Computed values

| Crystal | Symmetry | System | Functional | Remark | Result | experimental value |
|---|---|---|---|---|---|---|
| In₃GaSe₂S₂ | R3m | uniaxially strained by +3% along [11-20] | r2SCAN+D3(BJ) | without LO-TO splitting | highest-frequency Γ mode without LO–TO splitting 286 cm⁻¹ | - |
| Mg2MnGaN4 | Pmn21 | - | r²SCAN | - | calculated maximum gap around the Fermi energy 0.517 eV; calculated gap between the highest occupied and lowest unoccupied levels 0.517 eV | - |
| cerium monosilicide (CeSi) | Pnma | - | r²SCAN | - | heat of formation -0.74 eV atom⁻¹ | - |
| K₂HfSnS₄ | P2/m | - | HSE06 | - | calculated minimum direct band gap 0.79 eV; calculated band gap with SOC 0.59 eV; calculated minimum direct band gap with spin-orbit coupling 0.79 eV | - |
| Sr₂InSbO₆ | C2/m | - | HSE06 | - | calculated minimum direct band gap 3.54 eV; calculated band gap with SOC 3.50 eV; calculated minimum direct band gap with spin-orbit coupling 3.55 eV | Sr2InSbO6 (P21/c): optical gap = 4.0 eV (roughly, leaving aside a weak absorption at lower energies, at room temperature, by diffuse reflectance, on a powder); Sr2InSbO6 (P21/c): band gap = 4.2 eV (powder, diffuse reflectance) |
| Sr₂LuBiO₆ | C2/m | - | HSE06+BSE | doubtful | electron–hole binding energy of the lowest direct excitonic state 0.698 eV; n at 589 nm including e–h interaction 2.199 | - |
| Ca2IrCu | P4/mmm | - | r²SCAN | - | ħω_p (intraband, unscreened) 4.46 eV; minimum principal-axis bare plasma energy ħω_p,min 4.34 eV; lowest bulk plasmon energy 10.39 eV; plasmonic quality factor −ε_1/ε_2 at 633 nm 1.1; opaque-surface solar absorptance α_sol 33 %; visible light transmittance of a 10 nm film 35 % | - |
| Mn2Pt3Ni5 | P4/mmm | - | r²SCAN | - | calculated VBM–CBM gap 0.00 eV | - |
| a-Ge-Te-S (34 at.% Te and 31 at.% S, balance Ge) | - | - | r2SCAN+rVV10 | a learned potential made the glass; this method failed its lab check; its conductivities tend to be low | κ_AF at 600 K 0.148 W/m-K | - |
| amorphous Ta59Al18Zr18Si5 oxide | - | - | r2SCAN+rVV10 | a learned potential made the glass; this method failed its lab check; its conductivities tend to be low | κ_AF at 100 K 0.372 W/m-K; κ_AF at 150 K 0.509 W/m-K; κ_AF at 200 K 0.610 W/m-K; κ_AF at 250 K 0.685 W/m-K; κ_AF at 400 K 0.816 W/m-K; κ_AF at 500 K 0.860 W/m-K | - |
| Ag₂Ta₂Se₅ | R-3m | - | r2SCAN+rVV10 | - | net spin moment 0.00 μ_B/atom | - |
| Zr₂TaN₃ | I4/mmm | - | r²SCAN | - | net spin moment 0.00 μ_B/atom | - |
| AgAuTe₂S₂ | P2/c | - | HSE06 | - | calculated minimum direct band gap 0.38 eV; calculated band gap with SOC 0.21 eV; calculated minimum direct band gap with spin-orbit coupling 0.48 eV | - |
| SrP₃ | C2/m | Se_P center, 8j position, fractional coordinates 0.15, 0.25, 0.99, at the defect's most favourable allowed chemical potentials | r2SCAN with HSE06 band edges | - | E_form at the VBM (q = +1) 1.49 eV; E_form at the VBM (q = -1) 2.92 eV | - |
| InP(100) (F-43m) with a CsPbCl₃(100) (Pm-3m) overlayer, lattice match 2 | - | - | r2SCAN+rVV10 with HSE06 band edges | - | E_v(CsPbCl₃) - E_v(InP) 0.219 eV; E_c(CsPbCl₃) - E_c(InP) 0.389 eV | - |
| Co4Ni4Pt | I4/mmm | - | r²SCAN | - | bulk modulus B 224 GPa | - |
| Sr₂Ca₂AsBiO | I4mm | biaxially strained by -3% in the (110) plane | PET-OMat-S+D3(BJ) (machine-learned potential) | - | elastic strain energy 18.38 meV atom⁻¹; mean in-plane stress σ_∥ (positive = tensile) -3.997 GPa | - |
| ordered Mg₀.₃₇₅Cd₀.₆₂₅Sb | P1 | temperature: 900, bands: hse06, carriers: holes, doping: 19 | AMSET without the carriers' screening of phonons (r2SCAN's bands fitted to HSE06's, with spin-orbit coupling) | - | AMSET thermopower at 900 K for 10¹⁹ cm⁻³ hole doping 350 μV/K; p-type PF_max (AMSET, 900 K) 19.2 μW/(cm K²); maximum p-type power factor along the best axis at 900 K from AMSET 21.7 μW/(cm K²); best-to-worst-axis S²σ ratio at 900 K from AMSET, at the hole concentration that maximises the best-axis S²σ 1.3; peak p-type ZT at 900 K with an assumed lattice thermal conductivity 0.96 | - |
| NaOsO₃ | R-3 | - | r²SCAN | - | bulk modulus B 88 GPa | NaOsO3 (orthorhombic perovskite, Pnma): bulk modulus = 152 GPa (synchrotron XRD compression to 41 GPa) |
| caesium tetrachloroaurate (CsAuCl₄) | C2/c | (001) surface plane, top layer half a layer of Cs, then Cl | r2SCAN+rVV10 | - | mean specific surface energy 0.22 J/m^2; average of the principal surface stresses (mean of both faces, tension positive) 0.1 N/m | - |
| C₂₆H₂₆Cu₂N₈O₈ | P-1 | - | r2SCAN+rVV10 | - | bulk modulus B 18 GPa | - |
| Th2Rh6B | Fm-3m | - | r²SCAN | - | colour parameter L* 71; CIELAB a* 6; CIELAB yellow-blue coordinate b* -3; chroma (C*_ab) 7 | - |
| CsAuTe₂Se (110) surface | C2/c | t_film = 11.6 Å | r²SCAN | - | specific surface energy 0.26 J/m^2 | - |
| AuAg₂ | I4₁/amd | - | TM | - | DOS within ~0.4 eV of E_F 0.302 states/eV per atom | - |